{"formula": "LaTaS4", "sg": "I4_1/amd, No. 141", "case": "electron carriers", "xc": "HSE06+SOC", "highest power factor over relaxation time (300 K) [×10¹⁰ W/(m K² s)]": 3.7, "highest power factor over relaxation time (600 K) [×10¹⁰ W/(m K² s)]": 10, "highest power factor over relaxation time (900 K) [×10¹⁰ W/(m K² s)]": 19}
{"formula": "ordered Ta0.5Nb0.5Ga", "sg": "Pmc2_1, No. 26", "xc": "r²SCAN", "plasma frequency [eV]": 2.79, "rms Fermi velocity [×10⁵ m/s]": 5.25, "resistivity times mean free path [×10⁻¹⁶ Ω m²]": 34.0, "lowest plasma frequency [eV]": 2.37, "highest plasma frequency [eV]": 3.04, "resistivity times mean free path along best axis [×10⁻¹⁶ Ω m²]": 29.7}
{"formula": "Mn6FeCo5", "sg": "Immm, No. 71", "xc": "r²SCAN", "site moments (Fe) [μB]": -2.64}
{"formula": "LiAgHgSnS3Te", "sg": "P1, No. 1", "xc": "PET-OMat-S (machine-learned potential)", "volume [Å³/atom]": 26.5}
{"formula": "YGa2 on AlN(0001)", "xc": "r²SCAN", "interface energy [J/m²]": 1.74}
{"formula": "Y4Ni2Ga5", "sg": "P2/m, No. 10", "xc": "r²SCAN", "states at the Fermi level per eV per atom of its element (Y 4d)": 0.72, "states at the Fermi level per eV per atom of its element (Ni 3d)": 0.38, "states at the Fermi level per eV per atom of its element (Ga 4s)": 0.036, "states at the Fermi level per eV per atom of its element (Ga 4p)": 0.45}
{"formula": "layered perovskite Sr2RuO4", "sg": "I4/mmm", "case": "(001) surface", "xc": "r²SCAN", "surface energy [J/m2]": 0.78}
{"formula": "Y3Ru3Ga", "sg": "Cmcm, No. 63", "xc": "r²SCAN", "states at the Fermi level per eV per atom of its element (Y 4d)": 0.43, "states at the Fermi level per eV per atom of its element (Ru 4d)": 0.76, "states at the Fermi level per eV per atom of its element (Ga 4s)": 0.017, "states at the Fermi level per eV per atom of its element (Ga 4p)": 0.20}
{"formula": "Ta2NbCN2", "sg": "Cm, No. 8", "xc": "PBEsol", "density of states within about 0.4 eV of the Fermi level [states/eV per atom]": 0.409}
{"formula": "LaIrGe", "sg": "P6_3/mmc, No. 194", "xc": "HSE06", "density of states within about 0.4 eV of the Fermi level [states/eV per atom]": 0.647}
{"formula": "MgIn2PbCl6", "sg": "R3, No. 146", "xc": "r²SCAN", "remark": "without LO-TO splitting", "top optical phonon [cm-1]": 265}
{"formula": "Na5BiO5", "sg": "C2/m, No. 12", "xc": "LDA", "theoretical smallest direct gap [eV]": 1.010}
{"formula": "trigonal Ca(OH)2(0001) on top of body-centered cubic Ta(110)", "xc": "r²SCAN+rVV10", "remark": "an idealized interface; this method failed its lab check", "inverse interface capacitance with relaxed ions [m²/F]": -7.3, "added equivalent oxide thickness with relaxed ions [Å]": -2.5}
{"formula": "Pd(SeO3)2", "sg": "P2_1/c, No. 14", "xc": "r²SCAN shifted to the HSE06 gap", "refractive index at 589 nm (along b)": 2.37, "refractive index at 589 nm (nearly perpendicular to the ab plane)": 2.37, "refractive index at 589 nm (at 8° from a)": 2.56}
{"formula": "CsU(AsO4)2", "sg": "P-3m1, No. 164", "xc": "HSE06", "theoretical least direct gap [eV]": 3.93}
{"formula": "LaPtGe(101) slab", "sg": "I4_1md, No. 109", "case": "terminated by La over Ge", "xc": "r²SCAN", "work function [eV]": 2.91}
{"formula": "Be6SiO8", "sg": "Pmn21", "xc": "r²SCAN", "volume [Å³/atom]": 7.6}
{"formula": "a-Al0.5N0.5", "case": "aluminum vacancy defect (Vac_Al), site-averaged", "xc": "HSE06", "remark": "this method failed its lab check in oxides; a learned potential made the glass", "transition level above valence band (-1/-2) [eV]": 1.46, "transition level below conduction band (-1/-2) [eV]": 2.06, "transition level above valence band (-2/-3) [eV]": 1.73, "transition level below conduction band (-2/-3) [eV]": 1.79, "transition level above valence band (-1/-3) [eV]": 1.60, "transition level below conduction band (-1/-3) [eV]": 1.92}
{"formula": "CsErCdTe3", "sg": "Cmcm", "xc": "r²SCAN+rVV10", "field gradient Vzz (Cs) [×10²¹ V/m²]": 3.51, "field gradient's asymmetry (Cs)": 0.21, "quadrupole coupling size (Cs) [MHz]": 0.291, "highest NQR line (Cs) [MHz]": 0.062, "field gradient Vzz (Cd) [×10²¹ V/m²]": -5.00, "field gradient's asymmetry (Cd)": 0.44}
{"formula": "SnZnSSe", "sg": "P3m1, No. 156", "case": "(0001) biaxial strain, ε = +2%", "xc": "rev-vdW-DF2", "mean electron mass [m_e]": 0.13}
{"formula": "K2NaScO3", "sg": "Cmme", "xc": "r²SCAN", "energy above hull [meV/atom]": 25, "cohesive energy [eV/atom]": 4.46, "density [g/cm³]": 2.59}
{"formula": "ZnIn2SnP4", "sg": "I-42m, No. 121", "case": "substitutional carbon impurity at the phosphorus site (C_P), in the growth environment that most promotes this defect", "xc": "r²SCAN with HSE06 band edges", "formation energy with Fermi level in mid gap [eV]": 2.54}
{"formula": "Au3ScO6", "sg": "P-1, No. 2", "case": "absolute temperature 300 K", "xc": "r²SCAN", "median free path (heat carriers) [nm]": 39, "median speed (heat carriers) [km/s]": 2.7, "median lifetime (heat carriers) [ps]": 14}
{"formula": "Er2MgSe4", "sg": "Fd-3m, No. 227", "case": "erbium-on-magnesium antisite (Er_Mg), in the growth environment that most promotes this defect", "xc": "r²SCAN+rVV10 with HSE06 band edges", "formation energy with Fermi level at valence band top (charge +1) [eV]": -1.24, "formation energy with Fermi level at valence band top (charge 0) [eV]": 0.91}
{"formula": "NiGeTeO6", "sg": "P-31c, No. 163", "xc": "r²SCAN+U and HSE06", "highest polar longitudinal frequency [cm-1]": 757}
{"formula": "scheelite-type YVO4", "case": "substitutional nickel impurity at the vanadium site (Ni_V), with 25% nickel", "xc": "PBEsol", "remark": "doubtful: two programs disagree under PBEsol", "net spin moment of the cell [μB]": 5, "largest spin moment on one atom [μB]": 2.050}
{"formula": "Ga3SiCN3", "sg": "Pm, No. 6", "xc": "HSE06", "remark": "doubtful: it includes the strain energy of another functional's geometry", "energy of formation [eV/atom]": -0.52}
{"formula": "Ba4Pd2Al3", "sg": "C2/m", "xc": "r²SCAN", "energy of formation [eV/atom]": -0.45}
{"formula": "amorphous Ge27Sb22Se51", "xc": "r²SCAN+D3", "remark": "a learned potential made the glass", "theoretical gap without tail states [eV]": 1.37}
{"formula": "La6Co2Zn", "sg": "Immm, No. 71", "xc": "r²SCAN", "states at the Fermi level per eV per atom of its element (La 5d)": 0.79, "states at the Fermi level per eV per atom of its element (La 4f)": 0.083, "states at the Fermi level per eV per atom of its element (Co 3d)": 0.45, "states at the Fermi level per eV per atom of its element (Zn 3d)": 0.010}
{"formula": "Y3MgCo8", "sg": "R3m, No. 160", "xc": "r²SCAN", "states at the Fermi level [per eV per atom]": 0.89}
{"formula": "cubic Zn3N2", "observed": "Zn3N2 (cubic anti-bixbyite, Ia-3): optical gap = 1.31 eV (film, optical transmittance and reflectance)", "xc": "r²SCAN+SOC", "r2SCAN gap with the coupling [eV]": 0.10}